Computed values

When B2 MnZn (space group Pm-3m) is calculated with DFT-r2SCAN, the shear modulus of elasticity is 37.5 GPa, the Young's modulus is 99.2 GPa, the lateral contraction ratio ν is 0.32, the density ρ is 7.09 g/cm³, the bulk modulus −V(∂P/∂V) is 94.0 GPa and the universal anisotropic index is 31. We ran r2SCAN+rVV10 on C5H12AlN (space group P21/c) and found that its shear modulus of elasticity is 5.6 GPa, its Young's modulus is 14.0 GPa, its lateral contraction ratio ν is 0.26, its density ρ is 1.16 g/cm³, its bulk modulus −V(∂P/∂V) is 9.2 GPa and its universal anisotropic index is 1.6. When Sb2S3 (space group C2/m) is calculated with r2SCAN+rVV10, the shear modulus of elasticity is 7.5 GPa, the Young's modulus is 19.2 GPa, the lateral contraction ratio ν is 0.28, the density ρ is 3.90 g/cm³, the bulk modulus −V(∂P/∂V) is 6.6 GPa and the universal anisotropic index is 17. As measured, Sb2S3 (Pnma) has a density of 4.6 g/cm³ (293 K) and a bulk modulus of 27.2 GPa (300 K, synchrotron powder XRD). We ran DFT-r2SCAN on BaZn5 (space group Cmcm) and found that its shear modulus of elasticity is 33.3 GPa, its Young's modulus is 83.8 GPa, its lateral contraction ratio ν is 0.26, its density ρ is 6.54 g/cm³, its bulk modulus −V(∂P/∂V) is 57.4 GPa and its universal anisotropic index is 0.21. We ran DFT-r2SCAN on YCo2Cu3 (space group P6/mmm) and found that its shear modulus of elasticity is 53 GPa and its Young's modulus is 140 GPa. When Nd2CuSnO6 (space group P21/m) is calculated with DFT-r2SCAN, the shear modulus of elasticity is 65 GPa and the Young's modulus is 171 GPa. We ran DFT-r2SCAN on Cs2BaOsO6 (space group Fm-3m) and found that its shear modulus of elasticity is 32.0 GPa, its Young's modulus is 83.2 GPa, its lateral contraction ratio ν is 0.30, its density ρ is 6.26 g/cm³, its bulk modulus −V(∂P/∂V) is 70.1 GPa and its universal anisotropic index is 0.66. We ran DFT-r2SCAN on Sm2Te4O11 (space group C2/c) and found that its shear modulus of elasticity is 38.7 GPa, its Young's modulus is 95.0 GPa, its lateral contraction ratio ν is 0.23, its density ρ is 6.39 g/cm³, its bulk modulus −V(∂P/∂V) is 52.5 GPa and its universal anisotropic index is 1.1. When YB2C2 (space group P4/mbm) is calculated with DFT-r2SCAN, the shear modulus of elasticity is 131 GPa and the Young's modulus is 318 GPa. In the lab, it shows a shear modulus of 87 GPa (polycrystal) and a Young's modulus of 207 GPa (polycrystal). We ran DFT-r2SCAN on NiCuSb2 (space group Pmma) and found that its shear modulus of elasticity is 41 GPa and its Young's modulus is 108 GPa. When Zn17Zr18N36 (space group P3m1) is calculated with DFT-r2SCAN, the shear modulus of elasticity is 80 GPa and the Young's modulus is 209 GPa. We ran r2SCAN+rVV10 on vacancy-ordered double perovskite Cs2TeI6 and found that its shear modulus of elasticity is 7.4 GPa, its Young's modulus is 18.9 GPa, its lateral contraction ratio ν is 0.28, its density ρ is 4.81 g/cm³, its bulk modulus −V(∂P/∂V) is 14.1 GPa and its universal anisotropic index is 0.57. Measurements on Cs2TeI6 (Fm-3m) find a density of 4.7 g/cm³ (cubic). When CaScMg2Pd4 (space group R-3m) is calculated with DFT-r2SCAN, the shear modulus of elasticity is 25.3 GPa, the Young's modulus is 68.5 GPa, the lateral contraction ratio ν is 0.35, the density ρ is 6.49 g/cm³, the bulk modulus −V(∂P/∂V) is 72.6 GPa and the universal anisotropic index is 1.2. We ran r2SCAN+rVV10 on MnAl2Te4 (space group I-42m) and found that its shear modulus of elasticity is 17.5 GPa, its Young's modulus is 44.9 GPa, its lateral contraction ratio ν is 0.28, its density ρ is 4.70 g/cm³, its bulk modulus −V(∂P/∂V) is 34.2 GPa and its universal anisotropic index is 1.2. We ran DFT-r2SCAN on TaAs (space group P-6m2) and found that its shear modulus of elasticity is 114 GPa, its Young's modulus is 283 GPa, its lateral contraction ratio ν is 0.24, its density ρ is 12.2 g/cm³, its bulk modulus −V(∂P/∂V) is 180 GPa and its universal anisotropic index is 1.0. We ran DFT-r2SCAN on NaTi2Nb2N5 (space group C2/m) and found that its shear modulus of elasticity is 182 GPa and its Young's modulus is 445 GPa.